Computed values

compound, symmetry, functional, result, experiment
CdGa4Sb4Te, "Imm2, orthorhombic", HSE06, calculated energy gap 0.86 eV, "CdGa4Sb4Te (alloy, F-43m): band gap = 0.8 eV (300 K, handbook value)"
InGaS, P-3m1, r²SCAN+rVV10, net spin moment 0.00 μB per atom, -
CuGaPt, "Pnma, orthorhombic", r2SCAN, calculated energy gap 0.00 eV, -
Mo3N4Ta, "P-6m2, hexagonal", PBEsol, lowest zone-center optical phonon frequency (negative if imaginary) 126.9 1/cm; basal-plane ρe-ph at 300 K 24.11 micro-ohm cm; ρph(300 K) along c 117.6 micro-ohm cm; λ 1.017; mean free path le of conduction electrons at 300 K 3.411 nm, -
BLaPbS4, "P21, monoclinic", r2SCAN, formation energy -1.27 eV atom⁻¹, -
CoTa2W, "Fm-3m, cubic", PET-OMat-S (machine-learned potential), mean atomic volume 15.8 Å^3/atom, -
CsLiMnO3, Cmcm, r²SCAN+U, "calculated smallest direct band-gap energy Eg,dir 2.53 eV", -
CsCa2Nb3O10, P4/mmm, r2SCAN, ρ 4.63 g/cm^3; atomization energy per atom 6.31 eV atom⁻¹, -